DFT results

Within r2SCAN+rVV10, orthorhombic RbKAuSb (space group Ama2) is found to have a mean atomic volume of 34.8 Å^3/atom. tetragonal MgCu₂SiS₄ (space group I-42m) was studied in HSE06 hybrid DFT, where its mean atomic volume equals 18.9 Å^3/atom. When MgCu2SiS4 (Pmn21) is measured, the volume is 18.83 Å³/atom (293 K, diffraction). Within HSE06 hybrid DFT, NbRuNiAl (space group I-4m2) is found to have a mean atomic volume of 13.9 Å^3/atom. orthorhombic MgNiGeO₄ (space group Imma) was studied in HSE06 hybrid DFT, where its mean atomic volume equals 10.3 Å^3/atom. Within r2SCAN+rVV10, cubic NaAu₃TiSe₄ (space group P-43m) is found to have a mean atomic volume of 25.4 Å^3/atom. rhombohedral Mg₂AlNbO₆ (space group R3) was studied in SevenNet-0 (machine-learned potential), where its mean atomic volume equals 10.4 Å^3/atom. trigonal Ni₂Sb₂Te₅ (space group P3m1) was studied in r2SCAN+rVV10, where its mean atomic volume equals 25.4 Å^3/atom. monoclinic TaW₃ (space group P2/m) was studied in r2SCAN meta-GGA, where its mean atomic volume equals 16.3 Å^3/atom. gamma-GeTe (space group Pnma) was studied in HSE06+D3, where its mean atomic volume equals 27.1 Å^3/atom. Measurements on GeTe (Fm-3m) find a volume of 27.27 Å³/atom (diffraction). monoclinic LaPd₈In₂ (space group C2/m) was studied in r2SCAN meta-GGA, where its mean atomic volume equals 17.2 Å^3/atom. monoclinic Ag₂CO₃ (at 10 GPa) was studied in r2SCAN meta-GGA, where its mean atomic volume equals 11.0 Å^3/atom. In experiments on Ag2CO3 (P21/m) at ambient pressure, the volume is 12.57 Å³/atom (diffraction). β-FeSO₄ was studied in B3LYP, where its mean atomic volume equals 12.4 Å^3/atom. Experimentally, it has a volume of 11.81 Å³/atom (293 K, diffraction). Within r2SCAN+rVV10, 1T-GeTe2 (space group P-3m1) is found to have a mean atomic volume of 28.4 Å^3/atom. Pb2SnSe3 (space group P-3m1) was studied in PET-OMAD-S (machine-learned potential), where its mean atomic volume equals 27.7 Å^3/atom. Within rev-vdW-DF2, monoclinic Hf₂SnSSe₅ (space group Cm) is found to have a mean atomic volume of 25.2 Å^3/atom. Within PET-OMat-S (machine-learned potential), CsNa2P (space group Fm-3m) is found to have a mean atomic volume of 28.0 Å^3/atom.